Simulation summary

When a sheet of ZrSe2 (P63mc) (4 layers) is calculated with HSE06+D3, the calculated smallest direct gap is 1.773 eV and the hole mass (harmonic mean over directions) is 0.197 m_e. When bulk ZrSe2 (P-3m1) is measured, the smallest direct gap is 1.61 eV.
We ran HSE06 hybrid DFT on Al2 B1 In1 P4 (R3m, #160) and found that its calculated smallest direct gap is 0.972 eV.
When In2CaF4 (I4/mmm) is calculated with GW (G0W0@PBEsol), the calculated smallest direct gap is 3.329 eV and the median energy of the optical transitions is 4.622 eV.
We ran rMGGAC on CsRbLa2O4 (cesium rubidium lanthanum oxide) (P-6m2, #187) (uniaxial [1-100] strain of -3%) and found that its calculated smallest direct gap is 3.634 eV.